[PET-OMAD-S (machine-learned potential)] ZrAuAl (No. 216): lowest q = 0 optical phonon frequency ν_opt (minus sign if imaginary) = 193.9 cm⁻¹, average linear thermal expansion coefficient at room temperature = 7.969 ×10⁻⁶ K⁻¹, thermodynamic Grüneisen parameter γth at room temperature = 1.613, heat capacity Cp at room temperature = 70.38 J/(mol K), entropy at 298.15 K = 95.79 J/(mol K)
[r²SCAN] MgSnPAs (No. 24): lowest q = 0 optical phonon frequency ν_opt (minus sign if imaginary) = 79.18 cm⁻¹, average linear thermal expansion coefficient at room temperature = 4.315 ×10⁻⁶ K⁻¹, thermodynamic Grüneisen parameter γth at room temperature = 0.525, heat capacity Cp at room temperature = 90.96 J/(mol K), entropy at 298.15 K = 124.52 J/(mol K)
[PET-OMAD-S (machine-learned potential)] BeTe (P42/mnm): lowest q = 0 optical phonon frequency ν_opt (minus sign if imaginary) = 27.58 cm⁻¹, average linear thermal expansion coefficient at room temperature = 5.311 ×10⁻⁶ K⁻¹, thermodynamic Grüneisen parameter γth at room temperature = 0.567, heat capacity Cp at room temperature = 41.58 J/(mol K), entropy at 298.15 K = 54.60 J/(mol K); vs observed: BeTe (F-43m): linear thermal expansion coefficient 7.66 10⁻⁶/K (300 K, handbook value)
[GGA-PBEsol] Co2HfSi2 (No. 139), at 6 GPa: lowest q = 0 optical phonon frequency ν_opt (minus sign if imaginary) = 152.4 cm⁻¹, average linear thermal expansion coefficient at room temperature = 6.569 ×10⁻⁶ K⁻¹, thermodynamic Grüneisen parameter γth at room temperature = 1.640, heat capacity Cp at room temperature = 107.15 J/(mol K), entropy at 298.15 K = 117.05 J/(mol K)